At the DFT-r2SCAN level, the potassium palladium mercury hydride K$_{2}$PdHgH$_{6}$ in Fm-3m shows an atomic volume of 14.5 Å³/atom.
At the DFT (LDA) level, 2H-WSe$_{2}$ shows an atomic volume of 19.5 Å³/atom. As measured, WSe2 (P63/mmc) has a volume of 20.26 Å³/atom (diffraction).
At the DFT-PBEsol level, Mg$_{2}$SiGeP$_{3}$Bi in P1 shows an atomic volume of 23.6 Å³/atom.
At the DFT-r2SCAN level, La$_{2}$Pd$_{4}$As$_{3}$Te in P-4m2 shows an atomic volume of 20.8 Å³/atom.
According to DFT-r2SCAN, the potassium copper phosphide KCu$_{2}$P in I4$_{1}$/amd has an atomic volume of 23.6 Å³/atom.
According to DFT-r2SCAN, the magnesium rhodium germanide MgRhGe in P4/nmm has an atomic volume of 16.9 Å³/atom.
At the DFT-HSE06 level, the lanthanum platinum boride LaPt$_{3}$B in Pm-3m shows an atomic volume of 17.0 Å³/atom.
At the DFT-HSE06 level, MnGeN$_{2}$ in P6$_{3}$/mmc shows an atomic volume of 10.6 Å³/atom.
According to rMS-RPBEl, the lanthanum yttrium phosphide LaYP$_{2}$ in R-3m has an atomic volume of 25.5 Å³/atom.
According to r2SCAN+rVV10, AgPbBrCl$_{2}$ in P2$_{1}$/m has an atomic volume of 26.5 Å³/atom.
According to DFT-r2SCAN, the yttrium rhodium silicide Y$_{2}$RhSi in Amm2 has an atomic volume of 21.9 Å³/atom.
According to DFT-r2SCAN, Mn4SnGe in P4/nmm has an atomic volume of 15.6 Å³/atom.
At the DFT (LDA) level, TiAl3-type TaPd$_{3}$ shows an atomic volume of 14.5 Å³/atom. In experiments on it, the volume is 15.01 Å³/atom (diffraction).
At the MACE-MPA-0 (machine-learned potential) level, the strontium copper bismuth sulfide SrCuBiS$_{3}$ in Cmcm shows an atomic volume of 23.4 Å³/atom.
At the r2SCAN+D4 level, Co3Sn2S2 in R-3m shows an atomic volume of 15.2 Å³/atom. As measured, it has a volume of 15.54 Å³/atom (diffraction).
At the r2SCAN+rVV10 level, C$_{19}$H$_{14}$Cl$_{2}$O$_{3}$ in P2$_{1}$ shows an atomic volume of 10.5 Å³/atom.